compound; symmetry; system; functional; result; experimental value
GaNaFr2P2; Ibam; -; DFT-HSE06; "calculated minimum direct band gap 1.80 eV; calculated band gap including spin-orbit coupling 1.75 eV; calculated direct band gap with SOC 1.75 eV"; -
HgK2Rb2Sb2; R-3m; -; r²SCAN+rVV10; "calculated minimum direct band gap 1.27 eV; calculated band gap including spin-orbit coupling 1.11 eV"; -
Cd5SeS4; I-4; -; DFT-HSE06; calculated minimum direct band gap 1.96 eV; -
CaBaSi; Pnma; -; DFT-HSE06; "calculated minimum direct band gap 0.66 eV; calculated band gap including spin-orbit coupling 0.66 eV"; -
InYBa2Se5; Cmc2_1; on the r2SCAN+rVV10 structure; B3LYP; calculated minimum direct band gap 2.34 eV; band gap = 2.31 eV (powder, diffuse reflectance)
ScHBr2; P6_3/mmc; -; DFT-HSE06; "calculated minimum direct band gap 3.71 eV; calculated band gap including spin-orbit coupling 3.50 eV"; -
double perovskite lanthanum zinc titanate; -; -; DFT-HSE06; "calculated minimum direct band gap 4.69 eV; calculated band gap including spin-orbit coupling 4.69 eV"; band gap = 3.9 eV (powder, diffuse reflectance)
scheelite-type calcium tungstate; -; -; DFT-HSE06; "calculated minimum direct band gap 5.83 eV; calculated density 6.05 g/cm^3; decomposition energy (negative if stable) -115 meV atom⁻¹"; density = 6 g/cm³ (scheelite, specific gravity of mineral)
LaLi3As2; P6_3mc; -; r²SCANh; "calculated minimum direct band gap 2.35 eV; calculated band gap including spin-orbit coupling 1.74 eV; calculated density 4.17 g/cm^3; decomposition energy (negative if stable) 36 meV atom⁻¹"; -
NH4SnSO4F; P2_1/c; -; DFT-HSE06; "calculated minimum direct band gap 5.38 eV; calculated band gap including spin-orbit coupling 5.27 eV; calculated direct band gap with SOC 5.36 eV"; -
ScNbO3; Pca21; -; r²SCAN+rVV10; calculated minimum direct band gap 1.70 eV; -
Rb4FrBr5; Immm; -; DFT-HSE06; "calculated minimum direct band gap 5.29 eV; calculated band gap including spin-orbit coupling 5.06 eV; calculated direct band gap with SOC 5.13 eV"; -
zinc hydroxyfluoride; Pnma; -; DFT-HSE06; "calculated minimum direct band gap 4.82 eV; calculated band gap including spin-orbit coupling 4.82 eV"; Zn(OH)F (Pna21): optical gap = 3.6 eV (298 K, direct transition assumed in Tauc analysis, UV-Vis Tauc plot)
La3ScSe6; Cmc21; -; DFT-HSE06; "calculated minimum direct band gap 2.75 eV; calculated band gap including spin-orbit coupling 2.70 eV"; -
oxygen difluoride; Aea2; -; DFT-HSE06; calculated minimum direct band gap 5.48 eV; -
Hg2CaSe3; Imm2; -; DFT-HSE06; calculated minimum direct band gap 1.24 eV; -
GaZnAsS; R3m; -; HSE06+D3; "calculated minimum direct band gap 2.04 eV; calculated density 4.85 g/cm^3; decomposition energy (negative if stable) 42 meV atom⁻¹"; -
TiZnCs2Se4; Fddd; -; r²SCAN+rVV10; calculated minimum direct band gap 2.20 eV; -
EuCs2P2O7; C2/c; -; DFT-HSE06; calculated minimum direct band gap 2.90 eV; -
V4MgO10; Pmm2; -; DFT-HSE06; calculated minimum direct band gap 1.64 eV; -
strontium magnesium tungstate; C2/m; -; DFT-r2SCAN; "calculated minimum direct band gap 3.46 eV; calculated band gap including spin-orbit coupling 3.43 eV"; Sr2MgWO6 (I4/m): optical gap = 3.6 eV (onset of absorption, approximate)
Hg3ZnS4; P3121; -; DFT-HSE06; calculated minimum direct band gap 1.63 eV; -
Al2MgTe4; I-4; -; DFT-HSE06; "calculated minimum direct band gap 2.98 eV; calculated band gap including spin-orbit coupling 2.65 eV; calculated direct band gap with SOC 2.70 eV"; -
TlHgInF2; P21/m; -; DFT-HSE06; "calculated minimum direct band gap 0.78 eV; calculated band gap including spin-orbit coupling 0.11 eV; calculated direct band gap with SOC 0.73 eV"; -